Computed values

K4(CO3)2·3H2O in C2/c, no. 15
functional: r2SCAN+rVV10
vibrational entropy (50 K): 40 J/(mol K)
vibrational entropy (100 K): 132 J/(mol K)
vibrational entropy (200 K): 286 J/(mol K)
vibrational entropy (298 K): 397 J/(mol K)
vibrational entropy (600 K): 643 J/(mol K)
vibrational entropy (1000 K): 859 J/(mol K)

Ba2 Ir1 O3 in Immm, no. 71
functional: r2SCAN, harmonic
ratio of the lowest phonon gap's upper edge to its lower (1 if there is no gap) by r2SCAN: 1.02
zero-point energy by r2SCAN: 45.4 meV per atom
vibrational entropy at 298 K by r2SCAN: 172.2 J/(mol K)

Ba3 P2 Rh7 in R-3m, no. 166
functional: r2SCAN meta-GGA
energy above hull: 0.0 meV/atom
cohesive energy: 4.88 eV/atom
states at Fermi level: 0.61 per eV per atom
unenhanced Sommerfeld coefficient: 17.4 mJ/(mol K²)
density: 8.58 g/cm³

Ce1 Rh1 Sn2 in Cmcm, no. 63
functional: r2SCAN meta-GGA
energy above hull: 0.0 meV/atom
cohesive energy: 4.78 eV/atom
states at Fermi level: 0.50 per eV per atom
unenhanced Sommerfeld coefficient: 4.72 mJ/(mol K²)
density: 8.36 g/cm³
measured: Sommerfeld coefficient = 76.4 mJ/(mol K²) (from the heat capacity, on a single crystal)

Ba1 Ga4 Rh1 in Pmma, no. 51
functional: r2SCAN meta-GGA
energy above hull: 56 meV/atom
cohesive energy: 3.69 eV/atom
states at Fermi level: 0.35 per eV per atom
unenhanced Sommerfeld coefficient: 4.92 mJ/(mol K²)
density: 6.79 g/cm³

Cu2Cr3GeS8 in R-3m
functional: r2SCAN meta-GGA
vibrational entropy (50 K): 21 J/(mol K)
vibrational entropy (100 K): 88 J/(mol K)
vibrational entropy (200 K): 239 J/(mol K)
vibrational entropy (298 K): 356 J/(mol K)
vibrational entropy (600 K): 585 J/(mol K)
vibrational entropy (1000 K): 760 J/(mol K)

manganese tetraboride (MnB4) in Immm, no. 71
functional: PBEsol+DMFT
electronic heat capacity coefficient γ: 10.455 mJ/(mol K²)

Rh1 Ti3 in Cmcm, no. 63
functional: r2SCAN meta-GGA
energy above hull: 32 meV/atom
cohesive energy: 5.34 eV/atom
states at Fermi level: 0.62 per eV per atom
unenhanced Sommerfeld coefficient: 5.88 mJ/(mol K²)
density: 6.52 g/cm³

Ca1 In1 Pt2 Sn1 in P4/nmm, no. 129
functional: r2SCAN meta-GGA
energy above hull: 58 meV/atom
cohesive energy: 4.61 eV/atom
states at Fermi level: 0.50 per eV per atom
unenhanced Sommerfeld coefficient: 5.95 mJ/(mol K²)
density: 9.94 g/cm³
formation energy with spin-orbit coupling: -0.763 eV/atom

Pd5Cu5Au2 in C2/m
functional: r2SCAN meta-GGA
energy above hull: 33 meV/atom
cohesive energy: 4.01 eV/atom
states at Fermi level: 0.38 per eV per atom
unenhanced Sommerfeld coefficient: 10.7 mJ/(mol K²)
density: 12.28 g/cm³
formation energy with spin-orbit coupling: -0.109 eV/atom

ordered CoGa0.5Al0.5 in Fm-3m, no. 225
functional: r2SCAN meta-GGA
vibrational entropy (50 K): 1.6 J/(mol K)
vibrational entropy (100 K): 10.4 J/(mol K)
vibrational entropy (200 K): 31.8 J/(mol K)
vibrational entropy (298 K): 48.4 J/(mol K)
vibrational entropy (600 K): 81.2 J/(mol K)
vibrational entropy (1000 K): 106.2 J/(mol K)

Hf10Ge7 in P-31m
functional: r2SCAN meta-GGA
energy above hull: 26 meV/atom
cohesive energy: 6.07 eV/atom
states at Fermi level: 0.43 per eV per atom
unenhanced Sommerfeld coefficient: 17.3 mJ/(mol K²)
density: 11.95 g/cm³
formation energy with spin-orbit coupling: -0.734 eV/atom